Crystal  Symmetry  Case  Method  Remark  Result  experiment
Ge₀.₃₃₃₃O₀.₆₆₆₇ glass  -  Ge-site Ti, averaged over sites  DFT-HSE06  this method failed its lab check; a learned potential made the glass; often metastable  (−/0) defect level above the top of the valence band 5.67 eV; (−/0) defect level below the bottom of the conduction band -0.45 eV; (2−/0) defect level above the top of the valence band 5.41 eV; (2−/0) defect level below the bottom of the conduction band -0.18 eV  -
triclinic F11 O1 V4  No. 1  -  r2SCAN+U  -  hull distance 0.0 meV/atom; density ρ 3.55 g cm⁻³  -
rhombohedral In1 S2 Sc1  No. 166  S vacancy, in the growth environment that most promotes this defect  r2SCAN with HSE06 band edges  -  defect formation energy at the valence band maximum (q = +2) 0.99 eV; defect formation energy at the valence band maximum (q = 0) 2.17 eV  -
Ca3Ge0.476Pb0.524O  Pm-3m  random alloy  DFT-r2SCAN  -  mean atomic volume 21.8 Å^3/atom  -
tetragonal MnAlGe (manganese aluminum germanide)  No. 107  -  WC  -  calculated band-gap energy 0.32 eV  MnAlGe (P4/nmm): band gap 0 eV (metallic, no gap)
orthorhombic S2 Sr3 Te1  No. 71  S vacancy  r2SCAN+rVV10 with HSE06 band edges  further charges may be stable  (+/2+) defect level above the top of the valence band 1.01 eV; (+/2+) defect level below the bottom of the conduction band 1.63 eV; (0/+) defect level above the top of the valence band 2.23 eV; (0/+) defect level below the bottom of the conduction band 0.42 eV  -
rhombohedral As1 La1 S1 Y1  No. 160  -  r2SCAN+rVV10  -  electric field gradient Vzz at La -0.27 ×10²¹ V/m²; η of the EFG at La 0.00; magnitude of CQ(La) 1.35 MHz; position of the highest-frequency peak in the lanthanum NQR spectrum 0.289 MHz; electric field gradient Vzz at Y 0.74 ×10²¹ V/m²; η of the EFG at Y 0.00  -
orthorhombic Rb₂S₅ (rubidium pentasulfide)  No. 19  -  r2SCAN+rVV10  -  ratio of bulk modulus to shear modulus 1.96; longitudinal wave speed cL 3.12 km s⁻¹; transverse elastic wave velocity vt 1.72 km s⁻¹; Debye sound velocity vD 1.92 km s⁻¹; ΘD 188 K; κ_min 0.40 W m-1 K-1  -
monoclinic Cr1 N1 O5 Ta2  No. 4  -  r2SCAN+U  -  average electron effective mass 0.87 m_e  -
tetragonal Au1 B2 Rh5 Sc2  No. 127  -  DFT-r2SCAN  -  real part of the dielectric constant at a wavelength of 633 nm -1.1; imaginary part of the dielectric function at 633 nm 26  -
monoclinic Ni1 Sb1 Y4  No. 11  -  DFT-r2SCAN  -  electric field gradient Vzz at Ni 7.72 ×10²¹ V/m²; η of the EFG at Ni 0.78; magnitude of CQ(Ni) 30.2 MHz; position of the highest-frequency peak in the nickel NQR spectrum 16.6 MHz  -
trigonal Cr3 I7 Te1  No. 156  -  r2SCAN+U+rVV10  -  effective DOS Nv (T = 300 K) 4.6e+19 cm⁻³; separation of the two highest valence bands in the VBM spin channel 0.01 eV; energy separation between the spin-up and spin-down valence-band maxima 0.12 eV  -
tetragonal Ga2 Ta1 Zn1  No. 123  -  DFT-r2SCAN  -  Ta-5d N(EF) per eV per Ta atom 0.88; Zn-3d N(EF) per eV per Zn atom 0.018; Ga-4s N(EF) per eV per Ga atom 0.078; Ga-4p N(EF) per eV per Ga atom 0.21  -
half-Heusler HfPdSn  -  (1 0 0)-oriented surface, a half layer of Pd termination above HfSn  DFT-r2SCAN  -  calculated Eg(surface) 0.00 eV  -
monoclinic O8 P2 Rh1 Sr1  No. 12  -  r2SCAN shifted to the HSE06 gap  -  principal refractive index at 589 nm (axis inclined 3° to c) 1.97; index of refraction for b-polarized light (589 nm) 2.19; refractive index at 589 nm for light polarized almost perpendicular to the bc plane 3.12  -
monoclinic Ag2 F6 Pd1 Zn1  No. 14  -  DFT-r2SCAN  -  mean atomic volume 13.4 Å^3/atom  -
monoclinic Al3 La1 O6  No. 15  -  DFT-r2SCAN  -  largest phonon frequency in the Brillouin zone 1016 cm-1; frequency of the uppermost LO branch as q → 0 1016 cm-1  -
monoclinic CaWO₄ (calcium tungstate)  No. 14  -  DFT-r2SCAN  -  hull distance 141 meV/atom; cohesion energy 6.30 eV/atom; density ρ 6.19 g cm⁻³; heat of formation with spin-orbit effects included -2.725 eV/atom  CaWO4 (I41/a): density 6.062 g/cm³ (293 K), formation enthalpy -1645.2 kJ/mol (single crystal, 298 K)
monoclinic Cl1 H1 I2 K4  No. 10  -  r2SCAN+rVV10  -  K 3p PDOS per atom integrated over occupied states 6.0; band center ε_3p − E_VBM of occupied K states -12.99 eV; H 1s PDOS per atom integrated over occupied states 1.6; band center ε_1s − E_VBM of occupied H states -0.11 eV; I 5p PDOS per atom integrated over occupied states 5.7; band center ε_5p − E_VBM of occupied I states -1.28 eV  -
monoclinic Ca6 Ge2 N1 S1  No. 14  -  r2SCAN+rVV10  -  electric field gradient Vzz at Ge 5.23 ×10²¹ V/m²; η of the EFG at Ge 0.69; magnitude of CQ(Ge) 24.8 MHz; position of the highest-frequency peak in the germanium NQR spectrum 3.96 MHz; electric field gradient Vzz at N 0.39 ×10²¹ V/m²; η of the EFG at N 0.75  -
tetragonal Al1 Ga2 Sb3  No. 119  -  r2SCAN + SOC  The undoped crystal's own electrons and holes change the coefficient by 10 μV/K or more up to 10¹⁹ per cm³ at 900 K, and the second set's often at heavier doping and lower temperature too. Those values hang on the gap, and on giving electrons and holes the same relaxation time. r2SCAN usually makes a gap too narrow. HSE06 gives these bands a gap of 0.96 eV  intrinsic S at T = 600 K (DOS scattering model) -431 uV/K; intrinsic S at T = 900 K (DOS scattering model) -226 uV/K  -
tetragonal Mg2 Si2 Y1  No. 123  ε_biax = +1.6% in the (001) plane, all other strains zero  PET-OMAD-S (machine-learned potential)  -  wavenumber of the lowest-lying optical phonon at the Brillouin zone centre (negative if imaginary) 132.2 cm-1  -
monoclinic C1 N1 Ta4  No. 12  -  DFT-r2SCAN  -  ε2^inter(3 eV) 15; ε2^inter(5 eV) 11  -
orthorhombic Mo1 Si2 Zr3  No. 65  -  PET-OMAD-S (machine-learned potential)  -  mean atomic volume 17.5 Å^3/atom  -
monoclinic Ce2 Nd1 Rb3 Se6  No. 12  -  r2SCAN+rVV10  4f levels left out  hull distance 0.0 meV/atom; density ρ 4.89 g cm⁻³; M_tot (excl. Nd 4f) 0.00 μB per formula unit  -
Ga3PSe3  R3m  -  HSE06 with spin-orbit coupling where it matters, averaged at 300 K  -  average hole effective mass (HSE06) 0.43 m_e  -
cubic Mo5 Ti3  No. 229  -  DFT-PBEsol  -  electronic density of states near the Fermi level (within about 0.2 eV) 1.266 states/eV per atom; shear modulus (VRH average) 28.48 GPa; Young's modulus (Voigt–Reuss–Hill average) 81.75 GPa; second-order elastic constant C11 293.3 GPa; second-order elastic constant C12 167.5 GPa; second-order elastic constant C44 15.67 GPa  -
NaTaS3  C2/c  -  r2SCAN + SOC  -  r2SCAN-calculated gap including spin-orbit effects 1.67 eV  -
monoclinic PbAs₂O₄ (lead arsenite)  No. 14  at a temperature of 600 K  DFT-r2SCAN  -  frequency ω at which the normalized cumulative κL of 100 nm grains reaches 50% 29 cm-1; frequency ω at which the normalized cumulative κL of 100 nm grains reaches 90% 627 cm-1  -
tetragonal As2 In1 O8 Y1  No. 119  -  DFT-r2SCAN  -  band-gap shift per unit pressure 49.7 meV/GPa; calculated derivative of the band gap with respect to ln V -6.77 eV; calculated logarithmic volume derivative of the minimum direct bandgap -6.54 eV; bulk modulus −V(∂P/∂V) 136 GPa  -
CdP4  P21/c  at 300 K  DFT-r2SCAN  -  κph ∥ a 0.83 W m-1 K-1; κL,b 1.5 W m-1 K-1; c-axis lattice thermal conductivity 1.3 W m-1 K-1  -
monoclinic AgNiO₂ (silver nickelate)  No. 11  -  DFT-r2SCAN  -  average surface energy of the equilibrium crystal shape 0.59 J m-2; surface area fraction of the dominant form on the equilibrium crystal shape 57 %; elongation of the Wulff shape 1.06  -